Simulation summary

Sr3Pt4In4 intermetallic (space group Immm) by r2SCAN -> E_f -0.9 eV per atom
Ga2In5P5As2 (space group R3m) by SCAN+rVV10 (remark: doubtful: it includes the strain energy of another functional's geometry) -> E_f -0.3 eV per atom
Nb3VMo intermetallic (space group C2/m) by r2SCAN -> E_f 0.0 eV per atom
NbTi2SnS8 (space group P3m1) by HSE06 (remark: doubtful: it includes the strain energy of another functional's geometry) -> E_f -1.1 eV per atom
NaKPH (space group P3m1) by r2SCAN -> E_f -0.4 eV per atom
TiCoNi2Sb4 (titanium cobalt nickel antimonide) (space group P3m1) by r²SCAN+rVV10 -> E_f -0.4 eV per atom
CdIn2SnP4 (cadmium indium tin phosphide) (space group I-4) by r2SCAN -> E_f -0.3 eV per atom
Ag2In2Sn (space group P4/mbm) by PBEsol -> E_f 0.0 eV per atom
CdZnCaTeO6 (space group R3) by LDA -> E_f -1.9 eV per atom
Sc6MnP2 (scandium manganese phosphide) (space group P-62m) by r2SCAN -> E_f -0.8 eV per atom
BaTa2O6 (barium tantalum oxide) (space group P-31m) by LDA (remark: doubtful: it includes the strain energy of another functional's geometry) -> E_f -3.3 eV per atom
K2GeSeS2 (space group P-1) by r²SCAN+rVV10 -> E_f -1.1 eV per atom
MoAgZn2 intermetallic (space group P4/mmm) by r2SCAN -> E_f 0.0 eV per atom
InB3N3P (space group Imm2) by r²SCAN-L (remark: doubtful: it includes the strain energy of another functional's geometry) -> E_f -0.3 eV per atom
Sr2ScUS6 (strontium scandium uranium sulfide) (space group P21/c) by r2SCAN -> E_f -2.1 eV per atom
Sc3FePd2 (space group P4/mmm) by r2SCAN -> E_f -0.6 eV per atom
Ag2Ga5 intermetallic (space group C2/m) by r2SCAN -> E_f 0.1 eV per atom
ScMgGa (space group P63/mmc) by r2SCAN -> E_f -0.4 eV per atom
Zn2GeSe4 (space group I-4) by r²SCAN+rVV10 -> E_f -0.6 eV per atom
ZrTi3Si2 (space group Fmm2) by r2SCAN -> E_f -0.7 eV per atom
TbMgAg (space group P-62m) by r2SCAN -> E_f -0.3 eV per atom
TlGaTe2 (thallium gallium telluride) (space group I4/mcm) by AM05 -> E_f -0.3 eV per atom
CuSrBaSi2O7 (space group P21) by MACE-MPA-0 (machine-learned potential) -> E_f -2.7 eV per atom
Ta2Mo3S5Se5 (space group Cm) by rVV10 -> E_f -0.8 eV per atom
Ir4Hf8As3P (space group Cm) by TM (remark: doubtful: it includes the strain energy of another functional's geometry) -> E_f -1.0 eV per atom
CrZnP2O7 (space group P-1) by r²SCAN+U -> E_f -2.3 eV per atom
CeOsSi3 (cerium osmium silicide) (space group I4mm) by r2SCAN -> E_f -0.7 eV per atom
ScBi intermetallic (space group P213) by mBEEF -> E_f -0.6 eV per atom
CsPt6Te2 (cesium platinum telluride) (space group Fmmm) by r²SCAN+rVV10 -> E_f -0.3 eV per atom
RhPd6Zn5 intermetallic (space group Cmmm) by r2SCAN -> E_f -0.5 eV per atom
rock-salt ScP by r2SCAN -> E_f -1.7 eV per atom [experiment: formation enthalpy = -343 kJ/mol (298 K, Knudsen effusion at 1767-2209 K)]
BaVO6As (space group P21/c) by r2SCAN -> E_f -2.4 eV per atom